Simulation summary

MgGe₂O₅ in No. 2 by r²SCAN → maximum phonon frequency 881 cm^-1, zone-center wavenumber νLO of the highest longitudinal mode 873 cm^-1, phonon band center 426 cm^-1, ΘD from the first moment of the phonon DOS 817 K, largest frequency gap in the phonon band structure 0 cm^-1, E_ZPE 79.2 meV/atom
BaBi₂O₆ in No. 70 by r²SCAN → conduction-band density-of-states effective mass 0.47 m_0, conduction-band effective DOS at 300 K 8.1e+18 per cm³, gap to the next-higher conduction band 1.07 eV, hole eff. mass 2.9 m_0, valence band DOS mass 3.2 m_0, effective density of states in the valence band at 300 K 1.5e+20 per cm³
LuRh₃C in No. 221, p-type transport by r²SCAN + spin-orbit coupling (remark: The undoped crystal's own electrons and holes change the coefficient by 10 μV/K or more up to 10²⁰ per cm³ at 300 K, up to 10²¹ at 600 K and up to 10²¹ at 900 K, and the second set's often at heavier doping and lower temperature too. Those values, of which some even have their sign reversed, hang on the overlap, and on giving electrons and holes the same relaxation time. r2SCAN can close a real gap. HSE06 gives these bands no gap) → Seebeck coefficient S at T = 600 K and doping concentration 1e+18 cm⁻³ 1 μV/K, Seebeck coefficient S at T = 600 K and doping concentration 1e+19 cm⁻³ 2 μV/K, Seebeck coefficient S at T = 600 K and doping concentration 1e+20 cm⁻³ 9 μV/K, Seebeck coefficient S at T = 600 K and doping concentration 1e+21 cm⁻³ 70 μV/K
C₂₆H₃₂Cl₂MnN₄O₂ in No. 2 by r²SCAN+rVV10 → distance to the convex hull 123 meV/atom, cohesive energy of the solid 4.80 eV/atom, volumetric mass density 1.54 g/cm3
R-3c Al2O3(0001) on P-3m1 Tm2O2S(0001) by r²SCAN+rVV10 → work of separation (WoS) 1.22 J/m², d_min (film–substrate) 1.79 angstrom, interfacial dipole energy -0.34 eV
wurtzite-stannite Cu₂CdSnS₄, N_S, 4b position, fractional coordinates 0.26, 0.15, 0.36, optimal growth conditions for forming the defect by r²SCAN with HSE06 band edges → defect formation energy at the valence band maximum (q = 0) 3.32 eV, defect formation energy at the valence band maximum (q = -1) 3.41 eV
Pb₂O₃ in No. 14 by r²SCAN → E_f -1.10 eV/atom; vs expt.: formation enthalpy = -491.7 kJ/mol (298 K)
Ca3Gd2Sb3O14 in C2/m by r²SCAN → atomic volume 13.2 A^3/atom
Y₄Rh₃Zn in No. 123 by r²SCAN → plasma frequency ωp 4.93 eV, RMS Fermi velocity 5.75 ×10⁵ m/s, product of resistivity and mean free path 12.5 ×10⁻¹⁶ Ω m², lowest plasma frequency ωp 4.89 eV, maximum plasma energy ħω_p 4.95 eV, product of bulk resistivity and mean free path (ρ0λ) along the optimal axis 12.3 ×10⁻¹⁶ Ω m²
Y₂MgSe₃ in No. 139 by r²SCAN → elastic tensor component C11 142 GPa, elastic tensor component C12 66.7 GPa, elastic tensor component C13 32.0 GPa, elastic tensor component C33 146 GPa, elastic tensor component C44 33.0 GPa, elastic tensor component C66 84.1 GPa
SrAgAsO4 in Cmcm, N on O's site, site 8f at 0 0.25 0.56 by r²SCAN with HSE06 band edges → unpaired-spin count for q = +1 2, unpaired-spin count for q = 0 1, unpaired-spin count for q = -1 0.00
C₈H₈CuN₆O₄ in No. 14 by r²SCAN+rVV10 → elastic tensor component C11 38.0 GPa, elastic tensor component C12 9.9 GPa, elastic tensor component C13 11.1 GPa, elastic tensor component C22 22.2 GPa, elastic tensor component C23 11.9 GPa, elastic tensor component C33 46.8 GPa
YRu₂Al₁₀ in No. 63 by r²SCAN → shortest Ru–Al bond length 2.56 angstrom, NN Al–Al separation 2.62 angstrom, shortest Y–Al bond length 3.13 angstrom
Zr3GeN in Cmcm by r²SCAN → resistivity at 300 K with current parallel to a 20 uOhm cm, b-axis resistivity at 300 K 80 uOhm cm, c-axis resistivity at 300 K 53 uOhm cm
CdSb-type ZnSb by r²SCAN0 → calculated electronic band gap 1.40 eV; vs expt.: band gap = 0.5 eV
film of hexagonal Co(10-10) on KMgF₃(100) by r²SCAN+rVV10 → d_min (film–substrate) 2.19 angstrom, interfacial dipole energy 1.00 eV
K₂NbRuO₆ in No. 123 by GGA-PBEsol → total magnetic moment per atom 0.05 Bohr magnetons per atom
Zr4TiN5 in R-3m by GGA-PBEsol → E_f -1.94 eV/atom
Co₂Rh in No. 8 by r²SCAN → elastic tensor component C11 370 GPa, elastic tensor component C12 155 GPa, elastic tensor component C13 168 GPa, elastic tensor component C22 332 GPa, elastic tensor component C23 179 GPa, elastic tensor component C33 345 GPa
Zr₂VC₃ in No. 164 by GGA-PBEsol → bulk resistivity at room temperature 62.9 uOhm cm
B₈O in No. 6, at a temperature of 600 K by r²SCAN → cubic-to-harmonic force ratio in percent at classical thermal displacements 16, percent 4-phonon contribution to τ⁻¹ of heat-carrying phonons 3, Wigner coherence term as a percentage of total κL 2
LaPt2B2C in I4/mmm, (112) surface, ending in B over LaPt2C by r²SCAN → isotropic surface stress f (tensile positive) 2.4 N/m
YCoSn in P-62m by r²SCAN → resistivity × MFP, worst axis 48.8 ×10⁻¹⁶ Ω m²
Ba₄AuBi₂As₂ in No. 12 by r²SCAN+rVV10 → atomic volume 35.2 A^3/atom